Simulation summary

TaNi2Se3 in No. 11 was studied in r2SCAN+rVV10, where its largest spin moment within a sphere equals 0.23 μB.
Within r2SCAN, BaIrO4 in No. 2 is found to have a largest spin moment within a sphere of 0.32 μB.
FePO4 in No. 2 was studied in r2SCAN+U, where its largest spin moment within a sphere equals 3.91 μB. As measured, FePO4 (Pnma) has an ordered moment of 4.15 μB (for Fe, at 2 K, by neutron diffraction, on a powder).
Within r2SCAN, ScMn2B6 in No. 71 is found to have a largest spin moment within a sphere of 1.78 μB.
Within r2SCAN, VNi4Al3 in P4/mmm is found to have a largest spin moment within a sphere of 0.58 μB.
Within r2SCAN, NbFeCoZn in No. 216 is found to have a largest spin moment within a sphere of 2.20 μB.
Zr2Co2In in No. 127 was studied in r2SCAN, where its largest spin moment within a sphere equals 1.40 μB, its mean spin splitting in the top 1 eV of filled states equals 0.060 eV, its mean spin splitting in the bottom 1 eV of empty states equals 0.071 eV, its largest spin polarisation of a current equals 9 % and its best other order less best altermagnet equals 16 meV per magnetic atom.
Mg6CrN5 in No. 193 was studied in r2SCAN, where its largest spin moment within a sphere equals 0.71 μB.
Within r2SCAN, Li3Np2ZrS6 in No. 12 is found to have a largest spin moment within a sphere of 3.63 μB.
Ba3CrTa2O9 in No. 12 was studied in r2SCAN+U, where its largest spin moment within a sphere equals 3.08 μB.
Mg3NiO4 in Pm-3m was studied in r2SCAN+U, where its largest spin moment within a sphere equals 1.65 μB.
Within r2SCAN, Zr4TaFe5 in No. 123 is found to have a largest spin moment within a sphere of 1.50 μB.
Within r2SCAN+U, LiBa3Pu2O9 in P1 is found to have a largest spin moment within a sphere of 2.73 μB.
Within r2SCAN+rVV10, FrAgPuSe3 in No. 63 is found to have a largest spin moment within a sphere of 4.29 μB and a best other order less best altermagnet of -20 meV per magnetic atom.
Within r2SCAN, Cr9FeB6 in No. 87 is found to have a largest spin moment within a sphere of 1.99 μB.
Within r2SCAN, Ti4CoGe in No. 124 is found to have a largest spin moment within a sphere of 0.44 μB, a mean spin splitting in the top 1 eV of filled states of 0.044 eV, a mean spin splitting in the bottom 1 eV of empty states of 0.052 eV and a largest spin polarisation of a current of 7 %.
TiVSb in No. 59 was studied in r2SCAN, where its largest spin moment within a sphere equals 1.52 μB.
Fe2Cr(PO4)3 in No. 167 was studied in r2SCAN+U, where its largest spin moment within a sphere equals 3.97 μB, its mean spin splitting in the top 1 eV of filled states equals 0.014 eV, its mean spin splitting in the bottom 1 eV of empty states equals 0.003 eV and its best other order less best altermagnet equals 1.1 meV per magnetic atom.
K4Ni3F10 in I4/mmm was studied in r2SCAN+U, where its largest spin moment within a sphere equals 1.74 μB.
KV4(P4O13)(PO4)(P2O7) in No. 2 was studied in r2SCAN+U, where its largest spin moment within a sphere equals 1.53 μB.